DFT results

CHfNZr [P3m1, No. 156]
functional: DFT (PBEsol)
elastic constant C13: 108.3 GPa
elastic constant C33: 547.2 GPa
elastic constant C44: 128.8 GPa
Drude plasma energy (mean over directions): 4.449 eV
Drude plasma energy (in the basal plane): 3.725 eV
Drude plasma energy (along c): 5.624 eV

AgLuMg [P-62m, No. 189]
functional: DFT (r2SCAN)
formation energy: -0.24 eV/atom

GdOF (gadolinium oxide fluoride) [I4/m, No. 87], gap: HSE06, wavelength: 589, thickness: 500
functional: DFT (r2SCAN)
theoretical Kane energy of the transition across the least direct gap: 0.00 eV

HgF2 [P4/mmm]
functional: DFT (r2SCAN)
theoretical band gap: 1.33 eV

YI (yttrium monoiodide) [R-3m, No. 166]
functional: r2SCAN+rVV10
least plasma energy over polarisations: 0.98 eV
share of sunlight that a flat surface absorbs: 72 %
plasmonic quality −ε1/ε2 at 633 nm: 0.00
reflectance at 633 nm: 28 %
transmittance of daylight through a film 10 nm thick: 47 %
contrast of the reflectance between polarisations at 633 nm: 5 points

AuLuS2 [R-3m, No. 166]
functional: r2SCAN+rVV10
bulk modulus: 68 GPa

LiAlO2 (lithium metaaluminate) [P41212, No. 92], biaxially strained by +1.6% in the (001) plane, cell otherwise fixed
functional: DFT (PBEsol)
static dielectric constant: 6.4

Heusler MgNi2Sb
functional: DFT (PBEsol)
density: 7.720 g/cm³
mean distance to the nearest neighbour: 2.640 Å
lattice constant a: 6.097 Å
mean distance from the Sb site to its 8 nearest neighbours: 2.640 Å
lab value: a = 6.06 Å (Cu2AlMn type (L21))

CsTlBr3 [Fm-3m]
functional: r2SCAN+rVV10
density: 4.97 g/cm³
energy above competing phases: 23 meV/atom
cohesive energy: 2.79 eV/atom

Na4S4Ti [Pnma, No. 62]
functional: r2SCAN+rVV10
density: 2.20 g/cm³
energy above competing phases: 18 meV/atom
cohesive energy: 3.85 eV/atom

BFeRe [Pnma, No. 62], NM calculation
functional: DFT (r2SCAN)
volume: 9.8 Å³/atom

face-centered cubic metallic lead, external pressure of 4 GPa
functional: PET-OMAD-S (machine-learned potential)
volume: 27.7 Å³/atom
lab value: Pb (Fm-3m) at ambient pressure: volume = 30.33 Å³/atom (diffraction)